Computed values

- cubic BAs (space group F-43m): GGA-PBEsol (remark: without LO-TO splitting) highest Γ-point phonon frequency 693 cm-1 [observed: highest zone-centre phonon = 698 cm⁻¹ (zinc blende, single crystal, 294 K, Raman spectroscopy)]
- trigonal K₃MgIrH₆ (space group P312, #149): r²SCAN ω_max(Γ) without LO-TO splitting 2129 cm-1, lowest optic-mode frequency ω_opt,min 20 cm-1, H vibrational wavenumber (in phase with its own images) 1298 cm-1
- triclinic CsBaScGe₂O₇ (space group P-1, #2): r²SCAN formation energy -2.57 eV/atom
- Ba2GaSi3 (space group P6/mmm): r²SCAN formation energy -0.49 eV/atom